Simulation summary

formula, symmetry, case, functional, result, experimental value
calcium fluoride (CaF2), Fm-3m, -, DFT-PBEsol, a-axis lattice constant 5.425 Å; crystal density 3.248 g/cm^3; ⟨d_NN⟩ 2.349 Å; minimum first-shell coordination distance d_min of Ca 2.349 Å; first-shell Ca bond distance (max.) 2.349 Å, "a = 5.463 Å (fluorite type), density 3.2 g/cm³ (fluorite)"
ScInN2, R3m, +1.5% uniaxial strain along [11-20], DFT-PBEsol, a-axis lattice constant 3.476 Å; lattice parameter c 16.79 Å; crystal density 5.264 g/cm^3; ⟨d_NN⟩ 2.101 Å; minimum first-shell coordination distance d_min of Sc 2.075 Å; first-shell Sc bond distance (max.) 2.109 Å, -
intermetallic ZrCoBi, F-43m, -, DFT-PBEsol, a-axis lattice constant 6.140 Å; crystal density 10.30 g/cm^3; ⟨d_NN⟩ 2.659 Å, "a = 6.174 Å (polycrystal, X-ray diffraction)"
β-lead dioxide, -, external pressure of 6 GPa, DFT-r2SCAN, a-axis lattice constant 4.901 Å; lattice parameter c 3.404 Å; crystal density 9.715 g/cm^3; ⟨d_NN⟩ 2.126 Å; minimum first-shell coordination distance d_min of Pb 2.126 Å; first-shell Pb bond distance (max.) 2.166 Å, "PbO2 (plattnerite, P42/mnm) at ambient pressure: a = 4.931, c = 3.367 Å, density 9.64 g/cm³"